Calculated properties

AlInB2Sb4 (Pmm2)
functional: DFT (r2SCAN)
D(E) averaged from about 0.4 eV below to about 0.4 eV above E_F: 0.072 states/eV per atom
highest phonon frequency at q = 0 for the cell used in the calculation: 510.1 cm^-1

PdPt2As (Cmcm)
functional: DFT (r2SCAN)
hyperbolic spectral bandwidth Δ(ħω): 0.00 eV
⟨ε_2^inter⟩ (800–2500 nm): 31

NiIr4ZnGa2 (P4/mmm)
functional: DFT (r2SCAN)
σ_abs/V for a small spherical nanoparticle in water at λ = 400–700 nm: 13 μm²/μm³
σ_abs/V for a small spherical nanoparticle in water at λ = 700–1350 nm: 4.9 μm²/μm³

double perovskite Ca2NaIO6, O vacancy defect (v_O), position 4e, fractional coordinates 0.18, 0.17, 0.45, with the crystal's decomposition phases as atomic reservoirs
functional: r2SCAN with HSE06 band edges
remark: further charges may be stable
E_f(q = +2, E_F = E_VBM): -2.00 eV
E_f(q = +1, E_F = E_VBM): -0.18 eV
E_f(q = 0, E_F = E_VBM): 1.96 eV

Pu(OH)2Cl (P21/m)
functional: r2SCAN+U
mean Bader effective charge Q_B of Pu: 2.20 e
mean Bader effective charge Q_B of O: -1.29 e
mean Bader effective charge Q_B of H: 0.58 e
mean Bader effective charge Q_B of Cl: -0.77 e

Zn(H2PO4)2·2H2O (P21/c)
functional: r2SCAN+rVV10
√⟨u_a²⟩ of P at 298 K: 0.095 Å
square root of the b-axis mean-square displacement of P at 298 K: 0.091 Å
u_rms,∥c(P, 298 K): 0.081 Å
√⟨u_a²⟩ of O at 298 K: 0.121 Å
square root of the b-axis mean-square displacement of O at 298 K: 0.122 Å
u_rms,∥c(O, 298 K): 0.111 Å

film of Au(001) on WO3(010)
functional: r2SCAN+rVV10
vertical distance across the interface: 1.88 Å

AmCa4N5 (I4/m)
functional: DFT (r2SCAN)
magnetization M: 0.20 μB per atom

BaY2Si2S8 (Cc)
functional: DFT (r2SCAN)
C44: 9.5 GPa
C55: 15.4 GPa
C66: 12.7 GPa
C15: 3.0 GPa
C25: 0.3 GPa
C35: -3.4 GPa

TlRbGeOSeS (C2/m)
functional: r2SCAN+rVV10 shifted to the HSE06 gap
long-wavelength refractive index: 2.24
electronic dielectric constant: 5.01
589 nm refractive index: 2.38
long-wavelength Δn: 0.149
birefringence at a wavelength of 589 nm: 0.207
Abbe value: 11

amorphous MgAl2O4, interstitial Na
functional: hybrid DFT (HSE06)
remark: this method failed its lab check; a learned potential made the glass; the carrier often lies away from the defect
standard deviation of the (+1/0) charge transition level above the VBM across sites: 0.25 eV

Ni4MgCa2As3 (P-4m2)
functional: DFT (r2SCAN)
PDOS(E_F) of calcium 3d orbitals per eV per atom of Ca: 0.31
PDOS(E_F) of nickel 3d orbitals per eV per atom of Ni: 0.73
PDOS(E_F) of arsenic 4s orbitals per eV per atom of As: 0.032
PDOS(E_F) of arsenic 4p orbitals per eV per atom of As: 0.42

NiCoLaSi2 (I-4m2)
functional: DFT (r2SCAN)
mean Bader effective charge Q_B of La: 1.52 e
mean Bader effective charge Q_B of Co: -0.38 e
mean Bader effective charge Q_B of Ni: -0.52 e
mean Bader effective charge Q_B of Si: -0.31 e

TaIrZn (P-62m)
functional: DFT (r2SCAN)
η_Q(Ta): 0.94
Ta quadrupolar coupling magnitude: 638 MHz
highest Ta NQR frequency: 124 MHz
EFG tensor eigenvalue V_zz for Zn: 3.32 ×10²¹ V/m²
η_Q(Zn): 0.58

a-Ge0.1As0.17Se0.73
functional: r2SCAN+rVV10
remark: a learned potential made the glass; this method failed its lab check; its conductivities tend to be low
k_AF (T = 600 K): 0.145 W/(m·K)

tungsten(VI) oxide (P21/c), W 4f level, reference: tungsten, in space group 229
functional: DFT (r2SCAN)
VBM-referenced binding energy (BE): 33.05 eV
BE shift: 1.65 eV
initial-state shift: 0.21 eV
screening contribution to the core-level shift: 1.44 eV

Cu2PtBr6 (R-3)
functional: r2SCAN+rVV10
formation energy from the elements: -0.37 eV/atom

Pt3Si (C2/m), neutral Pt vacancy, site 4g at 0 0.18 0, Pt-rich
functional: DFT (r2SCAN)
energy of formation: 1.15 eV

Al8Pt3CuRu4 (I4/mmm)
functional: PET-OMat-S (machine-learned potential)
V/N: 13.8 Å³/atom

HgPb3Te4 (C2/m)
functional: PET-OMAD-S (machine-learned potential)
remark: without LO-TO splitting
highest phonon wavenumber at q = 0 (without LO–TO splitting): 109 cm^-1

Ni6La12Ge (Im-3)
functional: DFT (r2SCAN)
DOS(E_F): 1.06 per eV per atom

P-4m2 InGaSb2(100) [zincblende (110)] on I41/amd HfSiO4(101)
functional: r2SCAN+rVV10
ideal work of separation: 0.555 J/m²
shortest interatomic distance across the interface: 2.34 Å
dipole potential step across the interface: 0.816 eV

3R-cuprous aluminate
functional: r2SCAN+U
modulus of rigidity (G): 83 GPa
E-modulus: 217 GPa

NH4BH4 (Pma2)
functional: r2SCAN+rVV10
electron effective mass along b: 0.51 mₑ
electron effective mass along the a axis: 0.54 mₑ
m_e* along c: 0.62 mₑ

Au3Ag2Sr3 (Cmcm)
functional: DFT (r2SCAN)
mean Bader effective charge Q_B of Sr: 1.39 e
mean Bader effective charge Q_B of Ag: -0.45 e
mean Bader effective charge Q_B of Au: -1.09 e

MnNiNd2O6 (P21/c)
functional: r2SCAN+U
F_vib including zero-point energy at 50 K: 63 meV per atom
F_vib including zero-point energy at 100 K: 61 meV per atom
F_vib including zero-point energy at 200 K: 53 meV per atom
F_vib including zero-point energy at 298 K: 36 meV per atom
F_vib including zero-point energy at 600 K: -51 meV per atom
F_vib including zero-point energy at 1000 K: -223 meV per atom

lanthanum niobate (F-43m)
functional: AM05
calculated minimum direct energy gap: 4.772 eV
measured: LaNbO4 (C2/c): optical gap 4.35 eV (from a fit that allows for excitons, at an unstated temperature, by diffuse reflectance, on a powder)

BiMn2SnO6 (P1)
functional: r2SCAN+U
C24: -8.4 GPa
C25: 19.5 GPa
C26: 2.9 GPa
C34: 4.6 GPa
C35: 10.2 GPa
C36: 1.6 GPa

orthorhombic LuFeO3 (Pnma), (100) surface
functional: DFT (r2SCAN)
specific surface energy: 1.37 J/m²

BeMg26Se27 (Fm-3m)
functional: B3LYP
formation energy from the elements: -1.41 eV/atom

Mg7CuO8(001) surface (P4/mmm), Mg2O2-terminated, with Mg2O2 and Mg2O2 beneath
functional: DFT (r2SCAN)
work function: 3.30 eV

Rh2MnSb (Fm-3m), fixed MnCo2Sb cell
functional: PBEsol+DMFT
largest lasting magnetic moment of any d shell in the paramagnetic regime: 3.676 μ_B
highest instantaneous on-site magnetic moment of the d electrons: 3.801 μ_B